First-principles data

1. V13Mn3 intermetallic (Amm2, No. 38): r2SCAN V 3d PDOS at E_F (states/eV/V atom) 0.83, Mn 3d PDOS at E_F (states/eV/Mn atom) 0.62
2. La3Ga3Al intermetallic (C2/m, No. 12): r2SCAN V_zz at the Al nucleus 0.38 ×10²¹ V/m², EFG asymmetry parameter η at the Al site 0.49, absolute value of the nuclear quadrupole coupling constant of aluminum 1.33 MHz, highest nuclear quadrupole resonance frequency of aluminum 0.384 MHz
3. lanthanum palladium arsenide LaPd7As2 (I4/mmm, No. 139): r2SCAN Re(ε) at 633 nm 7.5, ε″(633 nm) 16
4. Ba2NiZn4 intermetallic (I4/mmm, No. 139): r2SCAN occupation n_5p per Ba atom 6.0, band center ε_5p − E_F of occupied Ba states -14.22 eV, occupation n_3d per Ni atom 9.1, band center ε_3d − E_F of occupied Ni states -2.06 eV, occupation n_3d per Zn atom 10, band center ε_3d − E_F of occupied Zn states -7.23 eV
5. SrMg2Cu2Sn2 intermetallic (R-3m, No. 166), (11-20) slab, film thickness 11.2 Å: HSE06 (remark: doubtful: it includes the strain energy of another functional's geometry) surface energy σ 0.83 J m⁻²
6. titanium platinum antimonide TiPt5Sb (P4/mmm, No. 123): r2SCAN ρ 16.00 g/cc, energy above the lowest-energy combination of other phases 13 meV/atom, crystal binding energy relative to isolated atoms 5.75 eV atom⁻¹, total DOS at the Fermi energy 0.73 per eV per atom
7. Rh4CuAl3 intermetallic (R-3m, No. 166), ε_[1-100] = +0.5%, uniaxial: PET-MAD-S 1.6 (machine-learned potential) strain-induced change in total energy 0.292 meV/atom, uniaxial stress σ (positive in tension) 1.363 GPa
8. cerium chromium sulfide CeCr4S8 (R-3m, No. 166): r2SCAN local magnetic moment on Ce 0.40 μ_B
9. Li3TaO4 (P2/c): r2SCAN ε_∞ 3.57, ionic permittivity 13.8, refractive index n 1.89, refractive index anisotropy (Δn) 0.048, electronic zero-frequency reflectivity R(0) 0.095, electronic part of the polarisability (α_el) 8.19 Å³ per formula unit
10. CeThPt6 (P4/mmm): r2SCAN net spin moment 0.00 μB per atom
11. ZnTiO3 (P-1): LDA calculated band gap 3.06 eV; vs expt.: ZnTiO3 (R-3): band gap = 3.1 eV
12. hafnium manganese germanide HfMn6Ge6 (P6/mmm, No. 191): r2SCAN mean atomic volume 14.0 Å3/atom
13. B4 O11 Sc2 Sr2 (P-1, No. 2): HSE06 ε_∞ 3.02, refractive index n 1.74, refractive index anisotropy (Δn) 0.113, electronic zero-frequency reflectivity R(0) 0.072, electronic part of the polarisability (α_el) 21.2 Å³ per formula unit
14. MnOs intermetallic (Pm-3m, No. 221): r2SCAN magnetization μ_0M (r2SCAN) 1.31 T
15. 1T-NbSe2, ε_[1-100] = +1.5%, uniaxial: r²SCAN+D3(BJ) lowest optical phonon frequency at Γ (imaginary shown as negative) 152.8 cm⁻¹
16. calcium germanide Ca2Ge (Pnma, No. 62): r2SCAN electron–LO-phonon coupling constant α_e 0.538, polaronic binding energy of a conduction electron 12 meV, polaron effective mass m*_p (electron) 0.32 m₀, Frohlich coupling strength for holes 0.705, E_b (hole polaron) 16 meV, effective mass of the hole polaron 0.45 m₀
17. cobalt iron sulfide Co5FeS8 (F-43m, No. 216): r2SCAN phonon free energy at 50 K 50 meV/atom, phonon free energy at 100 K 49 meV/atom, phonon free energy at 200 K 39 meV/atom, phonon free energy at 298 K 20 meV/atom, phonon free energy at 600 K -76 meV/atom, phonon free energy at 1000 K -263 meV/atom
18. Ag1 Cu1 Ge1 Hg1 S4 (I-4, No. 82), antisite silver on the mercury sublattice (Ag_{Hg}): r²SCAN with HSE06 band edges (0/−1) thermodynamic transition level above the valence band edge 0.04 eV, (0/−1) thermodynamic transition level below the conduction band edge 0.99 eV
19. MgScRhO4 (Imma), (001) surface, ending in half a plane of Mg over Sc2O4, from the bulk band edges: r2SCAN surface EA 2.63 eV
20. La4Fe3Ru intermetallic (R-3m, No. 166), double counting: fixed, bands: r2scan, kelvin: 600: r²SCAN+DMFT at 600 K with a fixed double counting magnetic-ion contribution to the states at the poorer edge of the DMFT gap (0 if there is no gap or a wide band sets it) 0.00 %
21. tetragonal Ru2Si3: r2SCAN (remark: signs depend on the cell's orientation) piezoelectric stress coefficient e15 0.99 C/m², piezoelectric stress coefficient e31 3.83 C/m²
22. Cl2 O5 Ra3 Y2 (I4/mmm, No. 139): r²SCAN + SOC SOC-induced valence-band spin splitting 0.00 meV, valence-band linear Rashba/Dresselhaus spin-splitting coefficient 0.00 eV Å, conduction band spin-splitting energy 0.00 meV, spin-splitting strength α in the conduction band 0.00 eV Å
23. titanium oxide Ti4O7 (P1, No. 1): GW (G₀W₀@r²SCAN+U) quasiparticle weight at the valence band maximum 0.61, quasiparticle residue at the bottom of the conduction band 0.67
24. scandium gallium aluminum nitride ScGa2AlN4 (P2/m, No. 10): r2SCAN heat of formation -0.96 eV atom⁻¹
25. hafnium molybdenum carbide HfMo3C4 (Cmmm, No. 65): PBEsol electronic DOS in a window of about ±0.2 eV centered on the Fermi energy 0.527 states/eV per atom, polycrystalline shear modulus in the Voigt-Reuss-Hill approximation 191.5 GPa, E_VRH 481.4 GPa, isotropic Poisson ratio (VRH) 0.257, aggregate compressional wave velocity V_P 7.619 km/s, polycrystalline shear wave velocity 4.357 km/s
26. Ca2Mg2CuP3 (P63/mmc), holes: r²SCAN + SOC (remark: The undoped crystal's own electrons and holes change the coefficient by 10 μV/K or more up to 10¹⁹ per cm³ at 900 K, and the second set's often at heavier doping and lower temperature too. Those values hang on the gap, and on giving electrons and holes the same relaxation time. r2SCAN usually makes a gap too narrow. HSE06 gives these bands a gap of 1.15 eV) Seebeck coefficient S at room temperature and doping concentration 1e+18 cm⁻³ 486 μV K⁻¹, Seebeck coefficient S at room temperature and doping concentration 1e+19 cm⁻³ 292 μV K⁻¹, Seebeck coefficient S at room temperature and doping concentration 1e+20 cm⁻³ 119 μV K⁻¹, Seebeck coefficient S at room temperature and doping concentration 1e+21 cm⁻³ 15 μV K⁻¹
27. CsRb2Au3Bi2 intermetallic (R-3m, No. 166): PBEsol electron effective mass 0.23 m₀
28. B0.946Al0.054N (P63/mmc, No. 194), random solid solution: HSE06 (remark: The cell didn't keep the structure that is given, since its atoms moved up to 1.0 Å from their sites, so its values are those of a distorted form) calculated band gap 5.15 eV
29. CaS (100) covered by BaO (100), coincidence cell 2: r²SCAN+rVV10 with HSE06 band edges valence band offset of BaO with respect to CaS 0.168 eV, conduction band offset of BaO with respect to CaS -0.000613 eV
30. amorphous La oxynitride with 13% N: r²SCAN+rVV10 (remark: a learned potential made the glass) ⟨Z*⟩ of La 3.99 e, ⟨Z*⟩ of N -3.43 e, ⟨Z*⟩ of O -2.73 e
31. SiO2 (P6322): r²SCAN+D3(BJ)-ATM (remark: without LO-TO splitting) maximum zone-center phonon frequency (no LO-TO splitting) 1276 cm⁻¹; vs expt.: SiO2 (P42/mnm): highest zone-centre phonon = 966.2 cm⁻¹ (Raman)
32. Rh2O3(II)-type In2O3, ε_biax = +1.5% in the (010) plane: HSE06 distance from oxygen to the furthest atom in its first coordination sphere 2.331 Å, ε_zz (z normal to the (010) plane) -1.274 %